Ga3AlPAs3 [Amm2, orthorhombic], +1.5% biaxial strain parallel to (001)
functional: HSE06 hybrid DFT
lattice constant a: 4.040 Å
lattice constant b: 8.080 Å
lattice constant c: 11.10 Å
density: 4.507 g/cm³
mean distance to the nearest neighbour: 2.429 Å
shortest distance from Ga to its first shell of neighbours: 2.406 Å

SrCaAu2Zn [Imm2, orthorhombic]
functional: r2SCAN meta-GGA
lattice constant a: 4.247 Å
lattice constant b: 6.372 Å
lattice constant c: 9.055 Å
density: 7.956 g/cm³
mean distance to the nearest neighbour: 2.885 Å
shortest distance from Sr to its first shell of neighbours: 3.162 Å

Ta2NbVO10 [Cm, monoclinic]
functional: DFT (PBEsol)
lattice constant a: 7.622 Å
lattice constant b: 7.533 Å
lattice constant c: 6.788 Å
density: 5.979 g/cm³
mean distance to the nearest neighbour: 1.859 Å
β of the conventional cell: 108.4 °

GaAs5 [Cc, monoclinic], at 4 GPa
functional: rev-vdW-DF2
lattice constant a: 8.845 Å
lattice constant b: 10.84 Å
lattice constant c: 5.390 Å
density: 6.132 g/cm³
mean distance to the nearest neighbour: 2.495 Å
shortest distance from Ga to its first shell of neighbours: 2.555 Å

Hf2CSb [R-3m, rhombohedral], C-site B (B_C), substitution level 1/7
functional: r2SCAN meta-GGA
lattice constant a: 3.442 Å
lattice constant c: 20.75 Å
mean distance from the doped site to its 6 nearest neighbours: 2.340 Å
change in volume per atom: 0.797 %

Ta2Se [P4/nmm]
functional: r²SCAN+D3(BJ)
lattice constant a: 3.364 Å
lattice constant c: 9.905 Å
experiment: a = 3.375, c = 9.832 Å (diffraction)

PtTeCl2 [P21/m, monoclinic]
functional: r²SCAN+rVV10
lattice constant a: 7.480 Å
lattice constant b: 3.712 Å
lattice constant c: 7.849 Å
density: 6.466 g/cm³
mean distance to the nearest neighbour: 2.471 Å
β of the conventional cell: 111.9 °

C17H15NO4 [P1, triclinic]
functional: HSE06+D3
lattice constant a: 6.178 Å
lattice constant b: 7.642 Å
lattice constant c: 8.021 Å
density: 1.405 g/cm³
mean distance to the nearest neighbour: 1.122 Å
shortest distance from O to its first shell of neighbours: 0.974 Å
experiment: a = 6.472, b = 7.728, c = 7.996 Å (single crystal, 293.15 K, single-crystal X-ray diffraction, on the paper's own axes)